Simulation summary

With DFT-r2SCAN, we obtain for trirutile CoSb<sub>2</sub>O<sub>6</sub> a calculated least direct gap of 0.11 eV. As measured, CoSb2O6 (P42/mnm) has an optical gap of 1.82 eV (powder, UV-visible spectroscopy). With DFT-HSE06, we obtain for wurtzite ZnS (at a pressure of 4 GPa) a calculated smallest direct gap of 3.533 eV. In experiments on ZnS (2H, P63mc) at ambient pressure, the band gap is 3.91 eV (2 K, gap at Gamma). With DFT-HSE06, we obtain for CaPd<sub>3</sub>O<sub>4</sub> (space group Pm-3n, #223) a calculated least direct gap of 0.34 eV. Measurements on it find a band gap of 0.25 eV (cubic NaPt3O4-type, ceramic, transport measurements). Calculations on electrons in Hf3ZrO8 (space group P1) with HSE06 with spin–orbit coupling yield a highest power factor over relaxation time (300 K) of 12 ×10¹⁰ W/(m K² s), a highest power factor over relaxation time (600 K) of 28 ×10¹⁰ W/(m K² s) and a highest power factor over relaxation time (900 K) of 39 ×10¹⁰ W/(m K² s). Calculations on interstitial Co diffusion in TiO<sub>2</sub> (space group I4<sub>1</sub>/amd, #141) (anatase, triply positive, unpaired electrons: 2) with DFT-HSE06 yield a migration barrier (in all three dimensions) of 1.01 eV. With DFT-r2SCAN, we obtain for Mn<sub>2</sub>CoPo<sub>3</sub> (space group I-4m2, #119) a formation energy of -0.08 eV per atom. With r²SCAN with HSE06 band edges, we obtain for O replacing P in Mg<sub>2</sub>Si<sub>2</sub>As<sub>3</sub>P (space group C2, #5) a transition level above valence band (+1/0) of 0.94 eV, a transition level below conduction band (+1/0) of 0.89 eV, a transition level above valence band (0/-1) of 1.21 eV and a transition level below conduction band (0/-1) of 0.62 eV. With DFT-r2SCAN, we obtain for LaRhIrSi<sub>2</sub> (space group I-4m2, #119) a volume of 17.6 Å³ per atom. Calculations on PdP3 (space group Im-3) with DFT-r2SCAN yield a states at the Fermi level per eV per atom of its element (Pd 4d) of 0.55 and a states at the Fermi level per eV per atom of its element (P 3p) of 0.32. With r²SCAN+rVV10 with HSE06 band edges, we obtain for interstitial H in LaSbS2Br2 (space group P21/c) a transition level above valence band (+1/-1) of 1.74 eV and a transition level below conduction band (+1/-1) of 1.25 eV. With r²SCAN+U, we obtain for the (001) surface of Li4MoO5 (space group C2/c) a surface energy of 0.59 J/m². With DFT-r2SCAN, we obtain for Ca<sub>6</sub>SeS<sub>5</sub> (space group C2/m, #12) a field gradient Vzz (Se) of -0.118 ×10²¹ V/m² and a field gradient's asymmetry (Se) of 0.15. With DFT-r2SCAN, we obtain for SrAuSi<sub>2</sub> (space group P2<sub>1</sub>/m, #11) a volume of 21.0 Å³ per atom. With DFT-PBEsol, we obtain for cubic KTaO<sub>3</sub> a formation energy of -2.74 eV per atom. In the lab, it shows a formation enthalpy of -1408 kJ/mol, or -2.919 eV/atom (perovskite, powder, calorimetry). With r²SCAN+rVV10, we obtain for Hf<sub>3</sub>ZrSe<sub>8</sub> (space group R-3m, #166) a field gradient Vzz (Hf) of -5.14 ×10²¹ V/m², a field gradient's asymmetry (Hf) of 0.07, a quadrupole coupling size (Hf) of 419 MHz, a highest NQR line (Hf) of 89.8 MHz, a field gradient Vzz (Zr) of -1.92 ×10²¹ V/m² and a field gradient's asymmetry (Zr) of 0.00. Calculations on Mn<sub>2</sub>CrO<sub>4</sub> (space group C2/c, #15) with GW (G₀W₀@r²SCAN) yield a calculated band gap of 2.04 eV. With DFT-r2SCAN, we obtain for Sc8Fe2Pt (space group C2/m) a nearest neighbours (Sc–Pt) of 2.64 Å and a nearest neighbours (Sc–Fe) of 2.65 Å. Calculations on BaBi(BF<sub>4</sub>)F<sub>6</sub> (space group Pnma, #62) with DFT-r2SCAN yield an energy above hull of 0.0 meV/atom, a cohesive energy of 4.42 eV/atom, a density of 4.22 g/cm³ and a formation energy with spin-orbit coupling of -2.894 eV/atom. Calculations on PbBi<sub>2</sub>Se<sub>4</sub> (space group R-3m, #166) with r²SCAN+rVV10 yield a layer electron affinity of 4.97 eV, a layer thickness between outermost nuclei of 10.60 Å, a layer strain when freed of -0.3 %, a layer spacing in the crystal of 13.33 Å and a shortest contact between layers of 3.67 Å. With r²SCAN+rVV10, we obtain for La<sub>4</sub>CoPdI<sub>2</sub> (space group P2/m, #10) a nearest neighbours (La–Co) of 2.58 Å, a nearest neighbours (La–Pd) of 2.83 Å and a nearest neighbours (La–I) of 3.43 Å. Calculations on Na<sub>5</sub>Tb<sub>4</sub>Si<sub>4</sub>O<sub>16</sub>F (space group I-4, #82) with DFT-r2SCAN yield a vibrational free energy (50 K) of 72 meV/atom, a vibrational free energy (100 K) of 70 meV/atom, a vibrational free energy (200 K) of 60 meV/atom, a vibrational free energy (298 K) of 43 meV/atom, a vibrational free energy (600 K) of -45 meV/atom and a vibrational free energy (1000 K) of -216 meV/atom. With DD-RSH-CAM, we obtain for the vanadium self-interstitial in columbite-type ZnV<sub>2</sub>O<sub>6</sub> a transition level above valence band (+5/+4) of 1.50 eV, a transition level below conduction band (+5/+4) of 2.70 eV, a transition level above valence band (+4/+2) of 1.88 eV, a transition level below conduction band (+4/+2) of 2.32 eV, a transition level above valence band (+2/0) of 2.09 eV and a transition level below conduction band (+2/0) of 2.10 eV. With r²SCAN+rVV10, we obtain for P-43m Cu3TaS4(110) on Pnma Sb2Se3(101) a shortest distance across of 2.27 Å. With DFT-r2SCAN, we obtain for KGdP<sub>2</sub>O<sub>7</sub>·2H<sub>2</sub>O (space group P2<sub>1</sub>/c, #14) a nearest neighbours (H–O) of 0.97 Å, a nearest neighbours (P–O) of 1.51 Å, a nearest neighbours (Gd–O) of 2.28 Å and a nearest neighbours (K–O) of 2.70 Å.